Laboratory data

compound	unit cell volume (measured) [Å³]
CeTiGe3 (P63/mmc, Z = 2, powder X-ray diffraction)	199.8
Pt3In (L1_2, Pm-3m, Z = 1)	63.62
Ba4Ag3Ge20 (Pm-3n, Z = 2, diffraction)	1274
ScRuSi (P-62m, Z = 3)	139.1
Ti5Si4 (tetragonal, Zr5Si4 type, P41212, Z = 4)	549.3
Sc2Se3O12 (P21/c, 68 atoms per cell, diffraction)	1021
CsNiF3 (6H, P63/mmc, Z = 6, X-ray diffraction)	461.2
Th6Cd7 (Pbam, 26 atoms per cell, diffraction)	702
SeO2 (downeyite, P42/mbc, Z = 8)	354.3
Tm2O3 (Mn2O3 type, Ia-3, 80 atoms per cell)	1158
C16H12CdN10S2 (P-1, 41 atoms per cell, 294 K, diffraction)	492.5
FeP (Pnma, Z = 4, diffraction)	94.41
ZnSiP2 (chalcopyrite, I-42d, Z = 4, single crystal, 298 K, mean of two crystals)	304.2
MgCu2 (MgCu2 type (C15), Fd-3m, 24 atoms per cell)	344.5
K2HS2NO7 (P21/c, 52 atoms per cell, diffraction)	779.7
BaNa2V2CoO8 (P-3m1, 14 atoms per cell, 293 K, diffraction)	188.6
MnCN2 (R-3m, hexagonal axes, 12 atoms per cell, 293 K, X-ray diffraction)	140.1
Gd2Zr2O7 (Fd-3m, Z = 8, 295 K, powder XRD)	1170
Li3VF6 (C2/c, 120 atoms per cell, diffraction)	1255
Mn3Al2Si3O12 (Ia-3d, 160 atoms per cell, 103 K, diffraction)	1563
HoPbAu (F-43m, 12 atoms per cell, diffraction)	303.2
CdAl2Se4 (thiogallate, I-4, 14 atoms per cell)	352.6
KMnF3 (cubic perovskite, Pm-3m, 5 atoms per cell, 298 K)	73.61
YCo3 (PuNi3 type, R-3m, hexagonal axes, Z = 9, powder, Debye-Scherrer X-ray diffraction)	528.3